First-principles data

According to r2SCAN, V3Mn2Ru in P4/mmm has an interband part of Im ε(ω) at a photon energy of 0.5 eV of 60, an interband part of Im ε(ω) at a photon energy of 0.75 eV of 54, an interband part of Im ε(ω) at a photon energy of 1 eV of 39, an interband part of Im ε(ω) at a photon energy of 1.25 eV of 35, an interband part of Im ε(ω) at a photon energy of 1.5 eV of 27 and an interband part of Im ε(ω) at a photon energy of 2 eV of 25.
According to r2SCAN, Ga$_{6}$AlBN$_{4}$As$_{4}$ in P1, no. 1 ((001) in-plane biaxial strain of +3%) has a total energy per atom referenced to zero strain of 18.85 meV/atom and an avg. in-plane stress (+ = tension) of 6.175 GPa.
At the r2SCAN level, BaSc$_{2}$Si$_{3}$O$_{10}$ in P2$_{1}$/m, no. 11 shows a ν of the strongest IR band of 892 cm^-1, an intensity of the strongest infrared line of 2038 km/mol, a total intensity of the IR-active modes of 13992 km/mol and a maximum polar-mode LO frequency ω$_{LO}$ of 1099 cm^-1.
According to r2SCAN, copper zinc germanium selenide in Fmm2, no. 42 has a mean atomic volume of 21.8 A^3/atom. Experimentally, Cu2ZnGeSe4 (I-42m) has a volume of 21.73 Å³/atom (diffraction).
According to HSE06 + SOC, Bi$_{3}$CuS$_{5}$ in C2/m, no. 12 has an undoped Seebeck coefficient at 300 K in the density-of-states scattering model of -18 μV K⁻¹, an undoped Seebeck coefficient at 600 K in the density-of-states scattering model of -79 μV K⁻¹ and an undoped Seebeck coefficient at 900 K in the density-of-states scattering model of -114 μV K⁻¹.
At the HSE06 level, BaSnScNbO$_{6}$ in R3m, no. 160 shows a ΔE$_{f}$ of -2.81 eV per atom.
At the r2SCAN level, Ti3Rh2Au3 in P-62m shows a Fermi-level density of states g(E$_{F}$) in the presence of SOC of 0.74 per eV per atom.
According to r2SCAN, Ni$_{3}$PtAl$_{4}$ in R3, no. 146 has a partial DOS of Ni 3d states at E$_{F}$ per eV and Ni atom of 0.29, a partial DOS of Pt 5d states at E$_{F}$ per eV and Pt atom of 0.13 and a partial DOS of Al 3p states at E$_{F}$ per eV and Al atom of 0.16.
At the HSE06 level, RbAg$_{2}$HfF$_{8}$ in C2/m, no. 12 shows a size of the largest magnetic moment inside any silver atomic sphere of 0.30 Bohr magnetons and a size of the largest magnetic moment inside any fluorine atomic sphere of 0.15 Bohr magnetons.
At the r2SCAN+U level, Sr2Cu3O4I2 in I4/mmm shows a width of the fully spin-polarized energy window below the VBM of 0.48 eV and a conduction band edge splitting ΔE$_{c}$ between spin channels of 0.02 eV.
According to r2SCAN+rVV10, ErMg(110) on top of TiSi$_{2}$(010) (Fddd), coincidence cell 2 has a separation work of 2.54 J m⁻², a closest atomic contact across the interface of 2.61 Å and a contact potential difference of -0.716 eV.
At the r2SCAN level, ScRhF$_{6}$ in R-3, no. 148 shows a u$_{rms}$,∥c(Sc, 298 K) of 0.074 Å, a u$_{rms}$,⊥c(Sc, 298 K) of 0.079 Å, a u$_{rms}$,∥c(Rh, 298 K) of 0.067 Å, a u$_{rms}$,⊥c(Rh, 298 K) of 0.072 Å, a u$_{rms}$,∥c(F, 298 K) of 0.113 Å and a u$_{rms}$,⊥c(F, 298 K) of 0.108 Å.